Simulation summary

Compound  Space group  Case  Functional  Remark  Result  measured
CsThSe₂Cl  P2₁/m, #11  -  r2SCAN+rVV10 shifted to the HSE06 gap  -  refractive index for 589 nm light polarised at an angle of 3° to the a-axis 2.06; refractive index at 589 nm for light polarized nearly perpendicular to the ab plane 2.18; refractive index at 589 nm for light polarized along b 2.36  -
Cs₂ZnRu(CN)₆  Fm-3m, #225  -  HSE06  -  theoretical smallest direct band-gap energy Eg,dir 6.09 eV; theoretical SOC-corrected band gap 5.74 eV  -
MgMn₅Br₁₂  C2/m, #12  -  r2SCAN+U+rVV10 shifted to the HSE06 gap  -  refractive index at 589 nm normal to the ab plane 1.94; RI at 589 nm (along a) 1.99; refractive index at 589 nm for light polarized along b 1.99  -
CoSb₂S₂O₄F₁₂  P-1, #2  -  r2SCAN+U+rVV10  -  Vzz(Co) 9.95 ×10²¹ V/m²; asymmetry parameter of the electric field gradient at Co 0.44; absolute value of eQV_zz/h at the cobalt nucleus 101 MHz; highest nuclear quadrupole resonance frequency of cobalt 21.2 MHz; Vzz(Sb) -7.56 ×10²¹ V/m²; asymmetry parameter of the electric field gradient at Sb 0.38  -
TaTiMo2  C2/m  on the lattice of TaWMo2  HSE06  -  mean density of states in a window of roughly ±0.2 eV centred on EF 0.883 states/eV per atom; mean magnitude of the group velocity on the Fermi surface 5.221 10⁵ m/s  -
Heusler MnFe₂Ge  -  (110) face, 4.0 Å thick layer  r2SCAN+SOC  -  vacuum work function 4.3 eV  -
Fe₂O₃  C2/c, #15  -  r2SCAN+U  -  μ0M 0.00 T; energy gain of the FM state over the most stable alternative spin configuration -260 meV per magnetic atom  Fe2O3 (γ (maghemite)): saturation magnetisation = 0.503 T (0 K)
HfZrO4  I-4m2  -  HSE06+BSE  -  lowest direct exciton binding energy 0.672 eV; spectral position of the lowest-energy bright exciton 5.260 eV; refractive index at 589 nm including excitonic effects 2.044  -
Hg2OsCl8  C2/m  -  HSE06  -  theoretical bandgap energy 2.3 eV  -
Ra₅SnI₅  C2/m, #12  -  r2SCAN+rVV10  -  volume 51 Å³/atom  -
TaMnGe  P-62m, #189  (0001) face, Ta₃Ge termination above Mn₃Ge₂  r2SCAN  -  vacuum work function 4.3 eV  -
Fr₃AlH₆  Fm-3m, #225  -  HSE06  -  theoretical bandgap energy 3.0 eV  -
HfTi₃Al₃  P6₃/m, #176  -  r2SCAN  -  N(EF) 0.48 per eV per atom  -
MnPtPaO₆  C2/c, #15  -  r2SCAN  -  per-atom electron population of the occupied Mn(3d) states 4.9; centre of gravity of the occupied Mn 3d states with respect to the top of the valence band -3.19 eV; per-atom electron population of the occupied Pt(5d) states 7.6; centre of gravity of the occupied Pt 5d states with respect to the top of the valence band -4.68 eV; per-atom electron population of the occupied Pa(6d) states 1.5; centre of gravity of the occupied Pa 6d states with respect to the top of the valence band -4.81 eV  -
BiIn2O5  C2/c  -  r2SCAN  -  E_f -1.5 eV atom⁻¹  -
TiNbAl₂  I-4m2, #119  -  r2SCAN  -  orbital-resolved DOS at EF for Ti 3d (eV⁻¹ per Ti atom) 1.37; orbital-resolved DOS at EF for Nb 4d (eV⁻¹ per Nb atom) 0.74; orbital-resolved DOS at EF for Al 3p (eV⁻¹ per Al atom) 0.21  -
Ca3PtO4  I4/mmm  -  PBEsol  -  lowest zone-center optical phonon frequency (negative if imaginary) -166.7 cm-1; average ε∞ 5.170; polarization-averaged long-wavelength refractive index 2.274; birefringence (ne − no) -0.199  -
CoPtSn4  R-3m  -  r2SCAN  -  unscreened Drude plasma frequency ħω_p 4.92 eV; smallest principal Drude plasma energy ħω_p 4.78 eV; lowest plasmon energy 14.90 eV; opaque-surface solar absorptance α_sol 43 %; VLT (10 nm film) 21 %; bandwidth of hyperbolic dispersion 0.00 eV  -
W3VC2Si2  P3m1  -  MS0  -  mean density of states in a window of roughly ±0.2 eV centred on EF 0.523 states/eV per atom  -
Sc₂(SeO₃)(SeO₄)(TeO₃)  P2₁/c, #14  (100) face, a half layer of O termination above a half layer of O and Te  r2SCAN  -  mean of the two principal surface stresses (tension positive) 0.6 N/m  -
La₃Mg₉Ag₂  Immm, #71  -  r2SCAN  -  per-atom electron population of the occupied La(5d) states 2.9; DOS-weighted average of E − EF over occupied La 5d states -1.29 eV; per-atom electron population of the occupied La(4f) states 0.1; DOS-weighted average of E − EF over occupied La 4f states -0.82 eV; per-atom electron population of the occupied Ag(4d) states 9.8; DOS-weighted average of E − EF over occupied Ag 4d states -5.17 eV  -
bilayer with BiOCl on top of GeI₂  -  -  r2SCAN+rVV10 with HSE06 band edges  this method failed a lab check: barrier for holes  VBM of GeI₂ relative to BiOCl 1.95 eV  -
Ba₂ScO₄  I4/mmm, #139  -  AM05  -  mean density of states in a window of roughly ±0.2 eV centred on EF 1.174 states/eV per atom  -
Ba3SrMg2  P4mm  -  r2SCAN  -  net magnetization 0.0 μB/atom  -
Cu2CoSnS4  I-42m  -  r2SCAN  -  a-axis length 5.388 Å; unit-cell parameter c 10.710 Å  a = 5.4, c = 10.796 Å (stannite, powder XRD)
TaPt2Se6  P-3m1  Nb substituting for Ta, 1 in 4  LDA  -  mean density of states in a window of roughly ±0.4 eV centred on EF 0.297 states/eV per atom  -
NiAg₂CuO₄  P2/m, #10  neutral Ni vacancy (VNi), 32-atom supercell  HSE06  -  mean density of states in a window of roughly ±0.4 eV centred on EF 0.018 states/eV per atom; total spin moment ms of the cell 8 Bohr magnetons; highest spin moment of any atom 1.052 Bohr magnetons  -
melt-quenched amorphous InGaZnO₄  -  substitutional Co impurity at the Ga site (CoGa), ⟨…⟩ over sites  HSE06  this method failed its lab check; a learned potential made the glass  effective correlation energy U for charge state 0 1.46 eV  -
Ag₂HgGeTe₃S  Cm, #8  (010) face, Te termination above Ag, from the bulk band edges  HSE06  -  surface EA 5.0 eV  -
PmTb₃N₄  P2/c, #13  -  r2SCAN  -  ΔE(VB1–VB2) 0.00 eV  -
Sr2MgPd3Ge4  P-4m2  -  r2SCAN  -  Re εr at 633 nm wavelength -9.5; imaginary part of the dielectric function at 633 nm 10  -
YAlSe₃  R3m, #160  with the lattice vectors of BiAlSe₃  r2SCAN+D3(BJ)  -  theoretical bandgap energy 1.7 eV  -